First-principles data

Task: estimate the hybrid DFT (HSE06) result for Zn2MoO4 [C2/c].
Answer: calculated lowest direct bandgap 1.130 eV

Task: estimate the GW (G0W0 from HSE06) result for trigonal RhMgKCl₆ [P312] (at the lattice parameters of RbMgRhCl₆).
Answer: calculated lowest direct bandgap 5.098 eV

Q: What does BEEF-vdW give for tetragonal Mg₂SrAs₂ [I4/mmm]?
A: The calculated lowest direct bandgap is 1.221 eV.

Task: estimate the PBE0 result for monoclinic Mg₆SSe₂Te₃ [Pm] (under biaxial strain of +1.2% in the (100) plane).
Answer: calculated lowest direct bandgap 3.510 eV

Q: What does DD-r²SCANH give for tetragonal TaKN₂ [I-42d]?
A: The calculated lowest direct bandgap is 4.175 eV.
In experiments on TaKN2 (Pbca), the band gap is 2.5 eV (powder, diffuse reflectance).

Q: What does GLLB-SC give for CsSiS3 [P-1] (+0.75% uniaxial strain along [100])?
A: The calculated lowest direct bandgap is 4.317 eV.

Task: estimate the rev-vdW-DF2 result for orthorhombic TiBr₂I₂ [Cmmm].
Answer: calculated lowest direct bandgap 0.201 eV

Q: What does DD-RSH-CAM give for rhombohedral AuRb₂I [R-3m]?
A: The calculated lowest direct bandgap is 4.429 eV.